Calculated properties

Within r2SCAN meta-GGA, langasite-type La3Ga5GeO14 is found to have an energy above the hull (EAH) of 0.0 meV atom⁻¹, an energy of cohesion of 5.67 eV per atom and a crystallographic density D_x of 5.93 g/cm^3.
Within Boltzmann equation in PET-MAD, on a structure that the potential relaxed and DFT didn't, TlAgCdTe2 (Pnma) (temperature: 300) is found to have an average phonon linewidth-to-frequency ratio at 300 K from the Boltzmann transport equation with a machine-learned interatomic potential of 28.49 %.
Bi2O3 (Pnma) was studied in r2SCAN+rVV10, where its mean atomic volume equals 17.4 Å³/atom. Experimentally, Bi2O3 (P-421c) has a volume of 16.91 Å³/atom (diffraction).
Within HSE06+SOC, electrons in Sr3B6O11F2 (P21) is found to have a 900 K Seebeck coefficient when doped to 1e+18 carriers per cubic centimeter of -571 μV/K, a 900 K Seebeck coefficient when doped to 1e+19 carriers per cubic centimeter of -374 μV/K and a 900 K Seebeck coefficient when doped to 1e+20 carriers per cubic centimeter of -187 μV/K.
TaNi2Ir (Cmcm) was studied in r2SCAN meta-GGA, where its avg. Im ε_inter for λ from 800 to 2500 nm equals 41.
SnO2-SiO2-ZnO glass (molar ratio 52:26:22) was studied in r2SCAN meta-GGA (remark: a learned potential made the glass), where its static dielectric constant equals 10.751.
Within r2SCAN+rVV10, Na2U2HfTe6 (C2/m) is found to have a mean atomic volume of 33.2 Å³/atom.
Within r2SCAN meta-GGA, YMgGa2 (P4/mmm) is found to have a N(E_F) of 0.28 per eV per atom.
The point defect Si_P (next to 1 Al and 3 Ga) in Ga2AlBP4 (P3m1) (1 in 16) was studied in HSE06 hybrid DFT (remark: doubtful: the k-mesh, or the interpolation on it, may be too coarse), where its calculated largest spacing between adjacent energy levels near the Fermi level equals 0.784 eV.
Within HSE06+SOC, electrons as charge carriers in SrB2O4 (P21/c) is found to have a 900 K Seebeck coefficient when doped to 1e+18 carriers per cubic centimeter of -693 μV/K, a 900 K Seebeck coefficient when doped to 1e+19 carriers per cubic centimeter of -496 μV/K, a 900 K Seebeck coefficient when doped to 1e+20 carriers per cubic centimeter of -306 μV/K and a 900 K Seebeck coefficient when doped to 1e+21 carriers per cubic centimeter of -146 μV/K.
Rb2SrMgBi2 (Pmc21) was studied in r2SCAN+rVV10, where its magnitude of e²qQ/h at the Mg site equals 3.22 MHz and its highest Mg NQR frequency equals 0.872 MHz.
Within rSCAN, Pd2Au (Immm) is found to have a mean atomic volume of 15.8 Å³/atom.
HfMn6Ge6 (P6/mmm) was studied in r2SCAN meta-GGA (remark: metallic, and in good metals electrons carry most of the heat), where its electronic thermal conductivity at 300 K from the Wiedemann–Franz law (PBEsol) equals 9.5 W/m·K, its B/G ratio equals 1.43, its v_l equals 5.75 km s⁻¹, its v_t equals 3.46 km s⁻¹, its mean acoustic wave velocity equals 3.83 km s⁻¹, its Debye temperature equals 472 K and its minimum lattice thermal conductivity equals 1.2 W/m·K.
Within r2SCAN meta-GGA, Ca3Au2In4 (C2/m) is found to have a K_0 of 52 GPa.
Sc3Ni2Zn (P4/mmm) (-2.4% biaxial strain in the (100) plane) was studied in r2SCAN-L, where its mean atomic volume equals 16.2 Å³/atom.
CrPd4 (I4/m) was studied in DFT (PBEsol) (remark: not the ground state), where its elastic modulus C13 equals 162.3 GPa, its elastic modulus C33 equals 230.9 GPa, its elastic modulus C44 equals 88.75 GPa, its maximum site-projected spin moment equals 2.891 μB, its VRH Poisson's ratio equals 0.348 and its longitudinal wave speed c_L in a polycrystal equals 4.936 km s⁻¹.
Within r2SCAN0, KTaF6 (Fm-3m) is found to have a calculated min. direct gap of 9.902 eV.
Within r2SCAN meta-GGA, AgHgAsS3 (Cc) (remark: signs depend on the cell's orientation) is found to have a piezoelectric strain tensor component d11 of 0.0 pC/N, a piezoelectric strain tensor component d12 of 1.2 pC/N, a piezoelectric strain tensor component d13 of 2.5 pC/N, a piezoelectric strain tensor component d15 of 12.3 pC/N, a piezoelectric strain tensor component d24 of 6.3 pC/N and a piezoelectric strain tensor component d26 of 5.3 pC/N.
Rb2MnV2O6Cl2 (Iba2) was studied in r2SCAN+U, where its magnitude of e²qQ/h at the Mn site equals 66.8 MHz, its highest Mn NQR frequency equals 19.5 MHz, its V-site V_zz equals -3.93 ×10²¹ V/m², its EFG asymmetry parameter η at the V site equals 0.95, its magnitude of e²qQ/h at the V site equals 4.94 MHz and its highest V NQR frequency equals 0.956 MHz.
Within r2SCAN+rVV10 shifted to the HSE06 gap, K2AgP (Cmcm) is found to have a calculated excess of the optical onset over the energy gap of 0.37 eV, a photon energy hν at the 10 per micron onset of direct absorption of 2.46 eV, a direct optical absorption coefficient α at λ = 589 nm of 0.44 per μm and a maximum theoretical PV efficiency for a 0.5-micrometer-thick absorber (direct absorption only) of 16.9 %.
Within r2SCAN meta-GGA, RhRuNbO6 (P-31c) is found to have a C11 of 366 GPa, a C12 of 201 GPa, a C13 of 203 GPa, a C33 of 306 GPa, a C44 of 153 GPa and a C15 of -34.5 GPa.
Cs2KHgBr5 (Cmc21) was studied in r2SCAN+rVV10, where its electron occupation of the 5p subshell per cesium atom equals 6.0, its VBM-referenced center of mass of the occupied Cs 5p partial DOS equals -6.43 eV, its electron occupation of the 3p subshell per potassium atom equals 6.0, its VBM-referenced center of mass of the occupied K 3p partial DOS equals -11.73 eV, its electron occupation of the 5d subshell per mercury atom equals 10 and its VBM-referenced center of mass of the occupied Hg 5d partial DOS equals -5.50 eV.
Within r2SCAN meta-GGA, W8Fe (I4/mmm) is found to have a (ρλ)_max (worst transport axis) of 21.8 ×10⁻¹⁶ Ω m².
The (0001) surface of Bi6SiTe10 (R-3m) (ending in Te over Bi, Te, Bi, Te, Te, Bi, Te and Si, from the bulk band edges) was studied in HSE06 hybrid DFT, where its surface EA equals 4.29 eV.
Interstitial H in Ba3(BO3)As (P63/mmc) was studied in r2SCAN with HSE06 band edges, where its (1+/1−) CTL above the VBM equals 1.04 eV and its (1+/1−) CTL below the CBM equals 1.26 eV.
Cs2PtH4 (I4/mmm) was studied in PET-MAD-S 1.6 (machine-learned potential), where its elastic modulus C11 equals 13.15 GPa, its elastic modulus C12 equals 13.68 GPa, its elastic modulus C13 equals 10.49 GPa, its elastic modulus C33 equals 27.98 GPa and its elastic modulus C44 equals 6.59 GPa.
Within r2SCAN meta-GGA, AgAu4Ge (Amm2) is found to have an electron occupation of the 4d subshell per silver atom of 9.9, a barycentre of the filled part of the Ag 4d band referenced to the Fermi energy of -4.59 eV, an electron occupation of the 5d subshell per gold atom of 9.7, a barycentre of the filled part of the Au 5d band referenced to the Fermi energy of -4.43 eV, an electron occupation of the 4s subshell per germanium atom of 1.8 and a barycentre of the filled part of the Ge 4s band referenced to the Fermi energy of -7.85 eV.
NiGe (Pm-3m) was studied in r2SCAN meta-GGA, where its formation energy equals 0.04 eV per atom.
Within r2SCAN shifted to the HSE06 gap, CuMg2GaS4 (I-42m) is found to have a photon energy hν at the 1 per micron onset of direct absorption of 3.06 eV, a calculated excess of the optical onset over the energy gap of 0.10 eV, a photon energy hν at the 10 per micron onset of direct absorption of 3.66 eV, a direct optical absorption coefficient α at λ = 589 nm of 0.00 per μm and a maximum theoretical PV efficiency for a 0.5-micrometer-thick absorber (direct absorption only) of 4.0 %.
Ca3CeTh2P6 (C2/m) was studied in r2SCAN+SOC, where its spin splitting of the valence band equals 0.00 meV, its VB spin-splitting coefficient α equals 0.00 eV Å, its CB spin splitting equals 0.00 meV and its SOC-induced spin-splitting parameter α (conduction band) equals 0.00 eV Å.
Ta6FeRu (I4/mmm) was studied in r2SCAN+SOC, where its orbital moment of Fe for c-axis magnetisation equals 0.063 μB and its iron orbital moment m_orb for S ∥ a equals 0.072 μB.
The (332) facet of Sc4As3 (I-43d) was studied in r2SCAN meta-GGA, where its γ_surf equals 1.26 J m-2.